{"formula": "CrIr", "sg": "Pmma", "xc": "DFT-PBE", "volume [Å³ per atom]": 13.1}
{"formula": "Be₂LiBS₄", "sg": "#31", "xc": "DFT-r2SCAN", "volume [Å³ per atom]": 14.7}
{"formula": "Fe₂O₃ (ferric oxide)", "sg": "#64", "xc": "r²SCAN+U", "formation energy [eV per atom]": -1.61, "measured": "Fe2O3 (R-3c): formation enthalpy = -823 kJ/mol (298 K)"}
{"formula": "MoP (molybdenum phosphide)", "sg": "#109", "xc": "PET-OMAD-S (machine-learned potential)", "volume [Å³ per atom]": 14.2, "measured": "MoP (P-6m2): volume = 14.35 Å³/atom (diffraction)"}
{"formula": "Cs2FeO3", "sg": "C2/c", "xc": "r²SCAN+U", "density [g/cm³]": 5.27, "energy above competing phases [meV/atom]": 46}
{"formula": "α-zirconium diantimonide", "xc": "DFT-r2SCAN", "formation energy [eV per atom]": -0.64}
{"formula": "OsSr₂NaO₆", "sg": "#14", "xc": "DFT-r2SCAN", "volume [Å³ per atom]": 13.4}
{"formula": "SiSSe", "sg": "#156", "case": "2D sheet, 3 monolayers", "xc": "MACE-MPA-0+D3(BJ) (machine-learned potential)", "cleavage energy [J/m²]": 0.38}
{"formula": "C15 W₂Hf", "xc": "DFT-r2SCAN", "volume [Å³ per atom]": 18.2, "measured": "volume = 18.23 Å³/atom (diffraction)"}
{"formula": "TaScN₂", "sg": "#194", "xc": "DFT-r2SCAN", "density [g/cm³]": 9.83, "energy above competing phases [meV/atom]": -77, "cohesive energy [eV/atom]": 7.26}
{"formula": "AlAu₂Hf", "sg": "#225", "xc": "DFT (LDA)", "volume [Å³ per atom]": 17.1}
{"formula": "Tl₂MoO₄ (thallium molybdate)", "sg": "#5", "xc": "DFT-r2SCAN", "density [g/cm³]": 6.91, "energy above competing phases [meV/atom]": -85, "cohesive energy [eV/atom]": 4.68}